Within r²SCAN+rVV10, LiMgPdSb (F-43m) is found to have a bulk modulus of 82 GPa.

Cr3SBr4Cl3 (P3m1) was studied in r²SCAN+U+rVV10, where its hole mass (in the ab plane) equals 5.7 m_e and its hole mass (along c) equals 10 m_e.

Pb₂BiNbO₆ (C2/m, monoclinic) was studied in WC (remark: doubtful: it includes the strain energy of another functional's geometry), where its formation energy equals -1.7 eV per atom.

Within GGA-PBEsol, bismuth incorporated on the sulfur sublattice (BiS) (site 2 of 2) in a sheet of Sn₃S₅Se (1 of 20 replaced) is found to have a substitution energy of 2.2 eV.

Within r²SCAN, Ta₄CN₄ (I4/m, tetragonal) is found to have a shear modulus of 164 GPa and a Young's modulus of 413 GPa.

Within r²SCAN, V4Mn3Ir (Pmmm) (remark: metallic, and in good metals electrons carry most of the heat) is found to have a bulk over shear modulus of 1.45, a longitudinal sound speed of 5.33 km/s, a transverse sound speed of 3.19 km/s, a mean sound speed of 3.53 km/s, a Debye temperature of 440 K and a minimum lattice thermal conductivity of 1.1 W/(m K).

Within r²SCAN and PBEsol+U, BiRuO4 (P21/c) is found to have a strongest infrared line of 446 cm-1, a strongest infrared line's intensity of 1715 km/mol, a total infrared intensity of 15250 km/mol and a highest polar longitudinal frequency of 711 cm-1.

Mn₂Ni₅Sn (Pbam, orthorhombic) was studied in r²SCAN, where its resistivity times mean free path along worst axis equals 20.6 ×10⁻¹⁶ Ω m² and its spin polarisation of current equals 83 %.

ScSn₂TaO₆ (Amm2, orthorhombic) was studied in PET-MAD-S 1.6+D3(BJ) (machine-learned potential), where its lowest optical phonon at the zone centre (negative if imaginary) equals 66.07 cm⁻¹.

Tl₂HoYSe₄ (P2/m, monoclinic) was studied in r²SCAN+rVV10 (remark: 4f levels left out), where its computed least direct gap equals 1.51 eV, its computed band gap with spin-orbit coupling equals 1.33 eV and its computed least direct gap with spin-orbit coupling equals 1.46 eV.

Within rVV10, CO2 (Pa-3) (at 2 GPa) (remark: without LO-TO splitting) is found to have a highest zone-center phonon of 2309 cm⁻¹. As measured, CO2 (alpha-CO2 (cubic), Pa-3) has a highest zone-centre phonon of 2344 cm⁻¹ (film, 65 K, infrared transmission spectroscopy).

Within r²SCAN, Sc3MgO (Cm) is found to have an electrons per atom (filled shells, Sc 3d) of 1.9, a band centre from the Fermi level (filled shells, Sc 3d) of -1.30 eV, an electrons per atom (filled shells, O 2p) of 5.0 and a band centre from the Fermi level (filled shells, O 2p) of -6.63 eV.

Within r²SCAN, YLu (P3̄m1, trigonal) (2/2 superlattice) is found to have a density of 7.000 g/cm³, a mean distance to the nearest neighbour of 3.439 Å, a lattice constant a of 3.594 Å, a lattice constant c of 11.19 Å, a mean distance from Lu to its 12 nearest neighbours of 3.517 Å and a mean distance from Y to its 12 nearest neighbours of 3.561 Å.

Within r²SCAN, BaMgPtZn₂ (Imm2, orthorhombic) is found to have an interband ε2 (0.5 eV) of 82, an interband ε2 (0.75 eV) of 71, an interband ε2 (1 eV) of 49, an interband ε2 (1.25 eV) of 29, an interband ε2 (1.5 eV) of 20 and an interband ε2 (2 eV) of 10.

Ga₄BAs₅ (R3m, rhombohedral) was studied in MACE-MPA-0 (machine-learned potential), where its elastic constant C44 equals 31.69 GPa, its Poisson's ratio (Hill average) equals 0.285, its Vickers hardness (empirical estimate) equals 5.389 GPa, its longitudinal speed of sound in a polycrystal equals 4.840 km/s, its transverse speed of sound in a polycrystal equals 2.655 km/s and its elastic Debye temperature equals 315.5 K.

MnW(PO4)2 (P21/m) was studied in r²SCAN+U shifted to the HSE06 gap, where its refractive index at 589 nm (at 29° from a) equals 1.86, its refractive index at 589 nm (at 32° from c) equals 1.91 and its refractive index at 589 nm (along b) equals 1.92.